Formula & Symmetry & Case & lab value & Functional & Linear-response Néel temperature T$_N$ [K] \\
\hline
monoclinic PbNiPdF$_6$ & #4 & transition: Néel & - & r2SCAN linear response, Monte Carlo & 372 \\
hexagonal Ba$_2$CrOsO$_6$ & #194 & - & - & r2SCAN linear response, Monte Carlo & 443 \\
rhombohedral Li$_2$WTcO$_6$ & #146 & transition: Néel & - & r2SCAN linear response, Monte Carlo & 83 \\
Ba2ReO4 & I4/mmm & - & - & r2SCAN linear response, Monte Carlo & 575 \\
TlMnFeS3 & Ama2 & - & - & r2SCAN linear response, Monte Carlo & 264 \\
RbNiFeF6 & Pmmm & - & - & r2SCAN linear response, Monte Carlo & 329 \\
orthorhombic BaSrCo$_2$O$_5$ & #47 & - & - & r2SCAN linear response, Monte Carlo & 548 \\
LuMn2Te5 & P4/nmm & transition: Néel & - & PBE+U linear response, Monte Carlo & 257 \\
K2CuPtO4 & Cmmm & - & - & r2SCAN linear response, Monte Carlo & 165 \\
trigonal SrOs$_2$O$_6$ & #162 & - & - & r2SCAN linear response, Monte Carlo & 365 \\
tetragonal Sr$_3$Fe$_2$O$_5$Cl$_2$ & #139 & - & Néel temperature = 590 K (by neutron diffraction, on a powder) & r2SCAN linear response, Monte Carlo & 552 \\
orthorhombic MnNbAsO$_2$ & #40 & transition: Néel & - & PBE+U linear response, Monte Carlo & 277 \\
perovskite NaOsO$_3$ & - & transition: Néel & Néel temperature = 410 K (orthorhombic perovskite) & r2SCAN linear response, Monte Carlo & 684 \\
orthorhombic CaFe$_2$Se$_4$ & #66 & - & - & r2SCAN linear response, Monte Carlo & 527 \\
tetragonal Li$_2$ReO$_3$ & #123 & transition: Néel & - & PBE linear response, Monte Carlo & 1010 \\
VPS3 & R-3 & transition: Néel & - & PBE+U linear response, Monte Carlo & 260 \\